{"formula": "YCo2B2", "sg": "I4/mmm", "xc": "DFT (r2SCAN)", "intrinsic resistivity at 300 K [μΩ cm]": 12.5}
{"formula": "In2Zn", "sg": "No. 225", "xc": "DFT (r2SCAN)", "intrinsic resistivity at 300 K [μΩ cm]": 8.4}
{"formula": "ordered W0.875Mo0.125", "sg": "No. 200", "xc": "DFT (r2SCAN)", "intrinsic resistivity at 300 K [μΩ cm]": 13.3}
{"formula": "rock-salt SnAs", "sg": "Fm-3m", "xc": "DFT (r2SCAN)", "intrinsic resistivity at 300 K [μΩ cm]": 9.4, "measured": "resistivity = 50 μΩ cm (298 K)"}
{"formula": "AuGa2", "sg": "Fm-3m", "case": "-2.4% uniaxial strain along [001]", "xc": "DFT-PBEsol", "intrinsic resistivity at 300 K [μΩ cm]": 9.4, "measured": "unstrained AuGa2 (Fm-3m): resistivity = 13 μΩ cm (295 K, quoted from Jan et al.)"}
{"formula": "ε-InNi", "xc": "DFT-PBEsol", "intrinsic resistivity at 300 K [μΩ cm]": 8.0}
{"formula": "CuRu3", "sg": "P-6m2", "case": "on the lattice of MoRu3", "xc": "DFT-PBEsol", "intrinsic resistivity at 300 K [μΩ cm]": 12.2}
{"formula": "AlGeNa", "sg": "No. 129", "xc": "DFT-PBEsol", "remark": "doubtful", "intrinsic resistivity at 300 K [μΩ cm]": 122.8, "measured": "resistivity = 300 μΩ cm (anti-PbFCl type, tetragonal, single crystal, in the basal plane, 300 K, four-terminal resistivity)"}
{"formula": "CrB-type calcium monosilicide", "xc": "DFT-PBEsol", "intrinsic resistivity at 300 K [μΩ cm]": 32.4, "measured": "resistivity = 282 μΩ cm (polycrystal, 273 K)"}
{"formula": "LiPt2Zn", "sg": "No. 123", "xc": "DFT (r2SCAN)", "intrinsic resistivity at 300 K [μΩ cm]": 4.1}
{"formula": "AlB2-type HfB2", "sg": "P6/mmm", "case": "+4.5% shear strain between [1-100] and [11-20]", "xc": "DFT-PBEsol", "intrinsic resistivity at 300 K [μΩ cm]": 5.0, "measured": "unstrained HfB2 (P6/mmm): resistivity = 10.6 μΩ cm (298 K, probably sintered sample)"}
{"formula": "L11 PtCu", "sg": "R-3m", "case": "at 5 GPa", "xc": "DFT-PBEsol", "intrinsic resistivity at 300 K [μΩ cm]": 3.0}
{"formula": "alpha-gallium", "xc": "DFT-PBEsol", "intrinsic resistivity at 300 K [μΩ cm]": 12.5, "measured": "resistivity = 15 μΩ cm (orthorhombic, polycrystal, 295 K)"}
{"formula": "fluorite-type cobalt disilicide", "sg": "No. 225", "case": "at 15 GPa", "xc": "DFT-PBEsol", "intrinsic resistivity at 300 K [μΩ cm]": 7.4, "measured": "CoSi2 (Fm-3m) at ambient pressure: resistivity = 17.25 μΩ cm"}
{"formula": "K", "sg": "Im-3m", "case": "-0.8% biaxial strain in the (110) plane", "xc": "DFT-PBEsol", "intrinsic resistivity at 300 K [μΩ cm]": 5.6, "measured": "unstrained K (bcc, Im-3m): resistivity = 6.29 μΩ cm (273 K)"}
{"formula": "B4Hf3Hg", "sg": "No. 187", "xc": "DFT-PBEsol", "intrinsic resistivity at 300 K [μΩ cm]": 11.4}
{"formula": "β-lithium aluminide", "sg": "No. 227", "xc": "DFT-PBEsol", "intrinsic resistivity at 300 K [μΩ cm]": 35.3, "measured": "resistivity = 21 μΩ cm (295 K)"}
{"formula": "BaP2Pd2", "sg": "No. 123", "xc": "DFT-PBEsol", "intrinsic resistivity at 300 K [μΩ cm]": 21.8}
{"formula": "B2 cobalt aluminide", "sg": "No. 221", "case": "uniaxial [110] strain of +2.25%, laterally clamped", "xc": "DFT-PBEsol", "intrinsic resistivity at 300 K [μΩ cm]": 4.1, "measured": "unstrained CoAl (Pm-3m): resistivity = 14 μΩ cm (295 K)"}
{"formula": "B2 RuTi", "case": "+3% biaxial strain in (110), no Poisson relaxation", "xc": "DFT-PBEsol", "intrinsic resistivity at 300 K [μΩ cm]": 6.5}
{"formula": "VB (vanadium monoboride)", "sg": "No. 63", "case": "keeping the TaB lattice", "xc": "DFT-PBEsol", "intrinsic resistivity at 300 K [μΩ cm]": 25.8, "measured": "unstrained VB (Cmcm): resistivity = 35 μΩ cm (approximate)"}
{"formula": "rocksalt yttrium arsenide", "sg": "No. 225", "xc": "DFT (r2SCAN)", "remark": "doubtful", "intrinsic resistivity at 300 K [μΩ cm]": 34.6}
{"formula": "B2 AgSc", "sg": "No. 221", "xc": "DFT (r2SCAN)", "intrinsic resistivity at 300 K [μΩ cm]": 19.2}
{"formula": "AlNTi2 MAX phase", "xc": "DFT-PBEsol", "intrinsic resistivity at 300 K [μΩ cm]": 18.1, "measured": "resistivity = 34.3 μΩ cm (300 K, residual resistivity ratio 2.8)"}
{"formula": "H4HfMg", "sg": "No. 166", "xc": "DFT-PBEsol", "intrinsic resistivity at 300 K [μΩ cm]": 14.9}
{"formula": "Be2CaSi2Th", "sg": "No. 164", "xc": "DFT (r2SCAN)", "intrinsic resistivity at 300 K [μΩ cm]": 23.6}
{"formula": "C2NbTi", "sg": "No. 129", "case": "(2,2) superlattice", "xc": "DFT-PBEsol", "intrinsic resistivity at 300 K [μΩ cm]": 19.8}
{"formula": "Laves phase Bi2K", "xc": "DFT-PBEsol", "intrinsic resistivity at 300 K [μΩ cm]": 26.9}
{"formula": "HfN3Zr2", "sg": "No. 166", "xc": "DFT-PBEsol", "intrinsic resistivity at 300 K [μΩ cm]": 26.0}
{"formula": "fcc copper", "case": "+3% uniaxial strain parallel to [111]", "xc": "DFT-PBEsol", "intrinsic resistivity at 300 K [μΩ cm]": 1.8, "measured": "unstrained Cu (Fm-3m): resistivity = 1.72 μΩ cm (OFHC copper)"}
{"formula": "Ca2MgPd3", "sg": "No. 166", "xc": "DFT (r2SCAN)", "intrinsic resistivity at 300 K [μΩ cm]": 8.6}
{"formula": "SiSrZn", "sg": "No. 194", "xc": "DFT (r2SCAN)", "intrinsic resistivity at 300 K [μΩ cm]": 75.6}